Simulation summary

crystal; symmetry; case; theory; remark; result; measured
ThGd4CN4; I4/mmm; -; r2SCAN meta-GGA; the magnetic order is undecided; "largest local moment 6.94 μ_B; saturation magnetic polarisation Js 0.00 T; magnitude of the spin polarisation of the Fermi-level density of states 0.0 %; energetic preference for ferromagnetism over the lowest-lying alternative ordering -1 meV per magnetic atom"; -
Al2BaO4; I-4; -; r2SCAN meta-GGA; -; volume per atom 16.0 Å^3/atom; Al2BaO4 (P6322): volume = 14.82 Å³/atom (diffraction)
rhombohedral perovskite NbKO3; -; +0.5% [0001] uniaxial strain; DFT (PBE); -; volume per atom 13.4 Å^3/atom; unstrained NbKO3 (P4mm): volume = 12.98 Å³/atom (diffraction)
PtCu2Al; Fm-3m; -; PET-OMAD-S (machine-learned potential); -; enthalpy of formation -0.37 eV per atom; -
TiMo2; I4/mmm; -; DFT (PBE); without LO-TO splitting; highest optical phonon frequency at Γ 257 cm⁻¹; -
K2GeAs2; Ibam; -; r²SCAN+rVV10; -; "hot-electron cooling rate −dE/dt from polar LO-phonon emission 2.006 eV/ps; hot-electron polar optical phonon emission time 6.7 fs; me* (hot electrons) 1.611 m_e; hot-hole cooling rate due to polar phonons 1.875 eV/ps; hot-hole mean free time for polar phonon emission 6.9 fs; hot-carrier effective mass (holes) 1.362 m_e"; -
GaS; -; nanosheet, two monolayers in the same orientation, sulfur above gallium; rev-vdW-DF2; -; interlayer binding energy Eb of the two sheets 0.255 J m⁻²; -
AuCsAs2; C2/m; -; r²SCAN+rVV10; -; "mass density 6.46 g cm⁻³; E_coh 3.08 eV per atom"; -
Rh5Ba2B4; Fmmm; -; r2SCAN meta-GGA; -; surface energy of the most stable facet and termination 0.56 J m⁻²; -
Nb2VCN2; I4/mmm; -; DFT (PBEsol); -; "resistivity–mean free path product in the basal plane 4.628 10⁻¹⁶ Ω m²; out-of-plane (c-axis) ρλ product 9.812 10⁻¹⁶ Ω m²; ν_VRH 0.240; longitudinal sound speed in the polycrystalline material 7.925 km s⁻¹; aggregate shear-wave velocity VS 4.636 km s⁻¹; elastic-constant Debye temperature TD 707.7 K"; -
NV⁻ colour centre with one back-position Si atom in diamond strained by (0, −1, −0.5)%; -; -; PBE (216 sites); -; "axial zero-field splitting (ZFS) constant D 2229 MHz; rhombic zero-field splitting parameter E 27.4 MHz; anisotropic HFCC b of ¹³C at C1 24.0 MHz"; -
L12 Pt3Y; -; -; PET-OMAD-S (machine-learned potential); -; "Voigt–Reuss–Hill shear modulus 77.80 GPa; Young's modulus E in the Hill approximation 203.7 GPa; single-crystal elastic constant C11 256.9 GPa; single-crystal elastic constant C12 138.2 GPa; single-crystal elastic constant C44 93.25 GPa; ν_VRH 0.309"; -
Sr(OH)F·2H2O; Cmc2_1; -; r²SCAN+rVV10; -; "mass density 3.03 g cm⁻³; E_coh 4.06 eV per atom"; -
RbCs3O2; R-3m; -; r²SCAN+rVV10 with independent particles and r²SCAN+rVV10's gap, where absorption reaches 1 per μm; by direct transitions alone, 0.64 eV above the indirect gap; photon energy at which the absorption coefficient reaches 1 μm⁻¹ 1.93 eV; -
arsenopyrite-type RuSbS; -; (001) surface, slab thickness = 11.5 Å; RPBE; doubtful: it includes the strain energy of another functional's geometry; surface energy 0.98 J m⁻²; -
LaPb3Te4; Pm-3m; -; PET-OMAD-S (machine-learned potential); -; "Voigt–Reuss–Hill shear modulus 14.27 GPa; Young's modulus E in the Hill approximation 38.77 GPa; maximum zone-centre phonon frequency ω_max of the modelled cell 122.5 cm⁻¹; ΔE_mix vs. Fm-3m LaTe and Fm-3m PbTe 8.498 meV/atom; ν_VRH 0.358"; -